Computed values

1. Li3SnBi2 (P4/mmm): r2SCAN+rVV10 theoretical band gap 0.00 eV
2. Sc2B3 (R-3m): r²SCAN theoretical band gap 0.00 eV
3. Sn3PbTe4 (Pm-3m): PBEsol formation energy -0.31 eV/atom
4. N2S5O4I4 (C2): r2SCAN+D3 net magnetic moment 0.00 μB/atom
5. LuTi3N4 (Pm-3m): PBEsol density of states within about 0.4 eV of the Fermi level 0.381 states/eV per atom, shear modulus (Hill average) 184.2 GPa, Young's modulus (Hill average) 447.4 GPa, highest zone-centre vibration of the computed cell 680.6 cm⁻¹, energy of mixing from LuN and TiN in the Fm-3m structure 130.8 meV/atom, Poisson's ratio (Hill average) 0.214
6. Zr5CSb3 (P63/mcm): PBEsol, quasi-harmonic to first order mean linear thermal expansion from 300 to 1000 K by PBEsol 9.7 10⁻⁶/K, mean linear thermal expansion at 300 K by PBEsol 9.2 10⁻⁶/K, mean Grüneisen parameter at 300 K by PBEsol 1.73, thermal pressure coefficient at 300 K by PBEsol 3.45 MPa/K
7. B2 MgAg (Pm-3m), +0.8% biaxial strain in the (110) plane: r²SCAN density of states within about 0.2 eV of the Fermi level 0.270 states/eV per atom, mean Fermi velocity 13.24 10⁵ m/s, Drude plasma energy (mean over directions) 8.592 eV, resistivity times mean free path, ρλ (mean over directions) 9.306 10⁻¹⁶ Ω m², mean in-plane stress, positive in tension 1.085 GPa
8. hcp cadmium, -0.8% uniaxial strain along [0001]: PBEsol mean transverse strain 0.141 %
9. alpha-lead fluoride (Pnma): PBEsol static dielectric constant 36.6; vs measured: PbF2 (phase not stated): static permittivity 26.3 (298 K)
10. CaMgPt2 (P63/mmc): r²SCAN net magnetic moment 0.00 μB/atom
11. SrBi (P63/mmc): r²SCAN plasmonic quality −ε1/ε2 at 555 nm 0.00, reflectance at 555 nm 42 %, contrast of the reflectance between polarisations at 555 nm 25 points
12. NaAlSiTe4 (I222): HSE06 theoretical band gap 1.20 eV
13. MgPdAu (Pnma): r²SCAN formation energy -0.57 eV/atom
14. potassium bromide (Fm-3m), on the lattice of KI: PBEsol mean distance to the nearest neighbour 3.507 Å, mean distance from the Br site to its 6 nearest neighbours 3.507 Å
15. orthorhombic perovskite scandium chromite: r²SCAN largest altermagnetic splitting 0.15 eV, mean altermagnetic splitting 0.018 eV, lead of the best altermagnetic order over the best other 1.3 meV per magnetic atom
16. boron nitride (F-43m): GLLB-SC hole mass (harmonic mean over directions) 0.387 m_e
17. Na2CuFe3O8 (P1): r²SCAN largest atomic moment 3.86 μB, magnetisation 0.00 T
18. Zr2HS3Br3 (Cm): G0W0 from r2SCAN least direct gap by G0W0 from r2SCAN 2.64 eV, excess of the least direct gap over the band gap by G0W0 from r2SCAN 0.02 eV
19. Na5Pb3Sb (P63/mcm): r²SCAN volume 28.3 Å³/atom
20. Sr2Cu3O5 (Cmmm): rev-vdW-DF2 theoretical band gap 0.00 eV
21. TiNbC2 (P63/mmc): r²SCAN density 6.31 g/cm³, cohesive energy 7.34 eV/atom, states at Fermi level 0.36 per eV per atom
22. aluminum oxyfluoride (Pmmn): r²SCAN volume 10.1 Å³/atom
23. Li2BiInS4 (P2/c): r²SCAN density 4.77 g/cm³, energy above competing phases 53 meV/atom, cohesive energy 3.40 eV/atom
24. Mg4RhAu3 (Im-3m): PBEsol density of states within about 0.4 eV of the Fermi level 0.406 states/eV per atom, highest zone-centre vibration of the computed cell 285.6 cm⁻¹, energy of mixing from MgRh and MgAu in the Pm-3m structure -8.419 meV/atom
25. CaTl2As2 (R-3m): r2SCAN+rVV10 density 7.11 g/cm³, cohesive energy 3.10 eV/atom, states at Fermi level 0.07 per eV per atom
26. ordered K0.25Na0.75Br (Pm-3m): PBEsol shear modulus (Hill average) 10.45 GPa, Young's modulus (Hill average) 26.57 GPa, highest zone-centre vibration of the computed cell 184.4 cm⁻¹, energy of mixing from NaBr and KBr in the Fm-3m structure 32.15 meV/atom, Poisson's ratio (Hill average) 0.272, longitudinal speed of sound in a polycrystal 3.283 km/s
27. Tb3BO6 (Cmc21): PBE formation energy -3.24 eV/atom
28. V5IrBeSi (Pmm2), no spin: r²SCAN theoretical band gap 0.00 eV
29. NaInGe2O6 pyroxene: r²SCAN net magnetic moment 0.00 μB/atom
30. Rb2NiPtF6 (P4/mmm): r2SCAN+U density 5.92 g/cm³, energy above competing phases 183 meV/atom
31. barium zirconate (I4/mcm): r²SCAN theoretical band gap 3.74 eV; vs measured: BaZrO3 (perovskite, Pm-3m): band gap 5.0 eV (powder, optical spectroscopy)
32. sodium azide (R-3m): LDA mean electron effective mass 1.36 m_e